Experimental results

compound & method & unit cell volume [Å³] \\
\hline
SrCaSiO4 (Pna21, Z = 12, diffraction) & experiment & 1110 \\
Na2UP2O9 (Pna21, Z = 4, diffraction) & experiment & 751.4 \\
RbBiF6 (R-3, hexagonal axes, Z = 3, diffraction) & experiment & 406.3 \\
TaAs (body-centred tetragonal NbAs type, I41md, Z = 4, literature crystal structure determination) & experiment & 137.3 \\
SrFe12O19 (magnetoplumbite, P63/mmc, 64 atoms per cell, 298 K) & experiment & 684.9 \\
CsMgAsO4(H2O)6 (F-43m, Z = 4, X-ray diffraction) & experiment & 1054 \\
LaMo6Se8 (rhombohedral, R-3, 45 atoms per cell, hexagonal axes) & experiment & 941.9 \\
Si2Ni6B (P-62m, 9 atoms per cell, diffraction) & experiment & 93.44 \\
TlClO4 (Pnma, 24 atoms per cell, diffraction) & experiment & 408.4 \\
SnPd3 (Pm-3m, 4 atoms per cell, diffraction) & experiment & 62.43 \\
TaCr2 (Fd-3m, 24 atoms per cell) & experiment & 340.8 \\
Ce3Zn22 (Pu3Zn22 type, I41/amd, Z = 4) & experiment & 1703 \\
K2PdCl6 (Fm-3m, 36 atoms per cell, diffraction) & experiment & 924 \\
C12H18N4O6U (P-1, Z = 1, 173 K, diffraction) & experiment & 406.7 \\
BaSiF6 (R-3m, hexagonal axes, 24 atoms per cell, diffraction) & experiment & 314 \\
InTe (Fm-3m, Z = 4, 298 K) & experiment & 235.7 \\
Na2S2O7 (P-1, Z = 2, diffraction) & experiment & 274.3 \\
Bi2Te (P-3m1, 9 atoms per cell, 295 K, synchrotron powder XRD) & experiment & 309.9 \\
GaSe (epsilon-GaSe, hexagonal layered, P-6m2, Z = 4, powder X-ray diffraction) & experiment & 193.6 \\
Ge (diamond, Fd-3m, 8 atoms per cell) & experiment & 181 \\
GdB6 (CaB6 type, Pm-3m, 7 atoms per cell) & experiment & 69.48 \\
MgCr2O4 (I41/amd, Z = 4, 10 K, high-resolution neutron powder diffraction) & experiment & 289.3 \\
V3Si (cubic, Pm-3n, Z = 2, single crystal, 293 K, plastically deformed under 10%, 24.6 at% Si, Kossel X-ray diffraction) & experiment & 105.6 \\
Ir3W (P63/mmc, Z = 2, diffraction) & experiment & 114.8 \\